Simulation summary

strontium yttrium silver selenide (Sr2YAg5Se6) (C2/m) by DFT (r2SCAN) -> bulk modulus 53 GPa
cesium calcium fluoride (Cs2CaF4) (I4/mmm), (001) surface, film 14.7 angstroms in thickness by vdW-DF3-opt2 -> calculated smallest direct gap 5.131 eV
MnCa2SeO6 (I4/m) by hybrid DFT (HSE06) (remark: not the ground state) -> volume 11.0 Å³ per atom
Sc7SiS5 (Cmcm), Sc_Si–Si_Sc double antisite, charge: 0 by DFT (r2SCAN) -> energy to exchange two nearby atoms 4.63 eV
potassium lithium yttrium chloride (KLiYCl5) (C2/c) by r2SCAN+rVV10 -> field gradient Vzz (K) 2.20 ×10²¹ V/m², field gradient's asymmetry (K) 0.48, quadrupole coupling size (K) 3.21 MHz, highest NQR line (K) 1.66 MHz, field gradient Vzz (Li) 0.033 ×10²¹ V/m², field gradient's asymmetry (Li) 0.66
stillwellite-type BaBPO5, electron transport by r2SCAN + SOC -> Seebeck coefficient at 300 K (doping 1e+18 per cm³) -402 μV/K, Seebeck coefficient at 300 K (doping 1e+19 per cm³) -212 μV/K, Seebeck coefficient at 300 K (doping 1e+20 per cm³) -68 μV/K
PuOsB4 (Cmmm), (010) surface, ending in Pu over 2 B by DFT (r2SCAN) -> moment within spheres of topmost atoms (Pu) 4.59 μB
Hf2AlGe3 (Amm2), (102) surface, ending in half a plane of Ge over Ge and Hf by DFT (r2SCAN) -> work function 4.55 eV
MgPd6Cu2 (P-3m1) by DFT (r2SCAN) -> width of hyperbolic range 0.00 eV, mean interband ε2 from 800 to 2500 nm 50
NbYON2 (Pmc21) by r2SCAN shifted to the HSE06 gap -> refractive index at long wavelengths 2.87, electronic permittivity 8.21, refractive index at 589 nm 3.17, birefringence at long wavelengths 0.277, birefringence at 589 nm 0.419, onset of direct absorption at 1 per μm 2.55 eV
scandium zirconium phosphide (ScZrP) (P4/nmm), at the lattice parameters of ScTiP by DFT-PBEsol -> phonon-limited resistivity at 300 K 34.8 μΩ cm
MgHgSi2P4 (I-4) by DFT (r2SCAN) -> Frohlich mass (hole) 0.52 m_e, Frohlich mass (electron) 0.30 m_e
FrGdCuS3 (Cmcm) by hybrid DFT (HSE06) -> calculated band gap 0.58 eV
L12 PbPd3 by r2SCAN0 -> volume 16.6 Å³ per atom; vs experiment: volume = 16.16 Å³/atom (diffraction)
Ir-Nb-Ga compound Ir2NbGa (I4/mmm) by DFT (r2SCAN) -> wavelength (dip in reflectance) 580 nm, reflectance (dip in reflectance) 51 %
Mo2CoNi (Pmm2) by DFT (r2SCAN) -> density of states within about 0.4 eV of the Fermi level 0.817 states/eV per atom